[r2SCAN meta-GGA] CrB-type tungsten monoboride: permittivity at 633 nm (ε1) = -8.5, permittivity at 633 nm (ε2) = 26
[r²SCAN+rVV10] C₁₀H₁₆Br₄Se [#15]: energy above hull = 65 meV/atom, cohesive energy = 4.10 eV/atom, density = 2.55 g/cm³
[MACE-MPA-0 (machine-learned potential)] CoMoTaTi [#216]: shear modulus (Hill average) = 82.74 GPa, Young's modulus (Hill average) = 219.0 GPa, elastic constant C11 = 340.1 GPa, elastic constant C12 = 139.8 GPa, elastic constant C44 = 72.80 GPa, Poisson's ratio (Hill average) = 0.323
[r2SCAN meta-GGA] AcRb₃F₇ [#8]: states at Fermi level with spin-orbit coupling = 0.72 per eV per atom
[r²SCAN+rVV10] CsHgNpTe3 [Cmcm]: sizes of spin moments (with spin-orbit coupling, Np) = 3.72 μB, net spin moment (with spin-orbit coupling) = 3.88 μB per formula unit
[r2SCAN meta-GGA] IrYSr₃O₆ [#167]: mean Bader basin volume (Sr) = 16.2 Å³, mean Bader basin volume (Y) = 13.0 Å³, mean Bader basin volume (Ir) = 12.9 Å³, mean Bader basin volume (O) = 13.8 Å³
[r2SCAN meta-GGA] Ti₂HfSe [#63]: states at the Fermi level per eV per atom of its element (Hf 5d) = 0.41, states at the Fermi level per eV per atom of its element (Ti 3d) = 0.85, states at the Fermi level per eV per atom of its element (Se 4p) = 0.023
[r2SCAN meta-GGA] Cu₃Ag₂F₈ [#12]: bulk modulus = 42 GPa
[r2SCAN meta-GGA] Ni₄Zr₂HfGe₄ [#71]: formation energy = -0.72 eV per atom
[r2SCAN meta-GGA] Os₂NaCs₃O₈ [#164]: largest spin moment within a sphere = 0.65 μB
[r²SCAN+rVV10] BaSr2Al2Sb4 [C2/m]: absorption of a small sphere in water (400 to 700 nm) = 9.0 μm²/μm³, absorption of a small sphere in water (700 to 1350 nm) = 1.8 μm²/μm³
[r2SCAN meta-GGA] AgLi₂Ge [#166]: shear modulus = 33.0 GPa, Young's modulus = 83.1 GPa, Poisson ratio = 0.26, density = 5.31 g/cm³, hydrostatic bulk modulus = 56.8 GPa, universal anisotropy index = 3.2
[r2SCAN meta-GGA] Ca4Ir [I41/amd], (101) surface, ending in Ca over Ca and 2 Ca: tensile surface stress averaged over directions = 0.5 N/m
[PET-MAD-S 1.6 (machine-learned potential)] Zr₃Mg [#139], +0.75% biaxial strain in the (001) plane: lowest optical phonon at the zone centre (negative if imaginary) = 88.04 cm⁻¹
[r2SCAN meta-GGA] Zr₂ScC₃ [#71]: volume = 13.0 Å³ per atom
[r2SCAN meta-GGA] Sn₅Ca₄Ge₂ [#10]: colour CIELAB (L*) = 76, colour CIELAB (a*) = 4, colour CIELAB (b*) = -2, colour CIELAB (C*) = 5
[r2SCAN meta-GGA] GaInMg₄ [#12]: electrons per atom (filled shells, In 5s) = 1.5, band centre from the Fermi level (filled shells, In 5s) = -5.58 eV, electrons per atom (filled shells, In 5p) = 3.2, band centre from the Fermi level (filled shells, In 5p) = -2.85 eV, electrons per atom (filled shells, Ga 4s) = 1.7, band centre from the Fermi level (filled shells, Ga 4s) = -6.03 eV
[r2SCAN meta-GGA] FeHfGe₂ [#55]: volume = 15.5 Å³ per atom
[r2SCAN meta-GGA] magnesium metasilicate (MgSiO₃) [#67]: volume = 13.9 Å³ per atom [experimental value: MgSiO3 (Pbca): volume 10.39 Å³/atom (diffraction)]
[HSE06 hybrid DFT] Y₂SiGe [#38]: volume = 22.1 Å³ per atom
[r²SCAN + SOC] BaLiAs [#187], n-type conduction (remark: The undoped crystal's own electrons and holes change the coefficient by 10 μV/K or more up to 10¹⁸ per cm³ at 900 K, and the second set's often at heavier doping and lower temperature too. Those values hang on the gap, and on giving electrons and holes the same relaxation time. r2SCAN usually makes a gap too narrow. HSE06 gives these bands a gap of 1.20 eV): highest power factor over relaxation time (with a coefficient of at least 100 microvolt per K, 300 K) = 3.0 ×10¹⁰ W/(m K² s)
[r2SCAN meta-GGA] Sr₄GaCN₅ [#14]: bulk modulus = 65 GPa
[r²SCAN + SOC] NdLi₃Sb₂ [#164], hole-type charge carriers (remark: The undoped crystal's own electrons and holes change the coefficient by 10 μV/K or more up to 10¹⁹ per cm³ at 300 K, up to 10²⁰ at 600 K and up to 10²⁰ at 900 K, and the second set's often at heavier doping and lower temperature too. Those values, of which some even have their sign reversed, hang on the overlap, and on giving electrons and holes the same relaxation time. r2SCAN can close a real gap. In the DFT code and without spin-orbit coupling, HSE06 gives these bands a gap of 0.07 eV): highest power factor over relaxation time (300 K) = 3.0 ×10¹⁰ W/(m K² s), highest power factor over relaxation time (600 K) = 12 ×10¹⁰ W/(m K² s), highest power factor over relaxation time (900 K) = 27 ×10¹⁰ W/(m K² s)
[r2SCAN meta-GGA] La3Mg5Ag2 [P4/mbm]: plasma frequency = 2.33 eV, rms Fermi velocity = 2.95 ×10⁵ m/s, resistivity times mean free path = 28.9 ×10⁻¹⁶ Ω m², lowest plasma frequency = 1.42 eV, highest plasma frequency = 3.50 eV, resistivity times mean free path along best axis = 13.7 ×10⁻¹⁶ Ω m²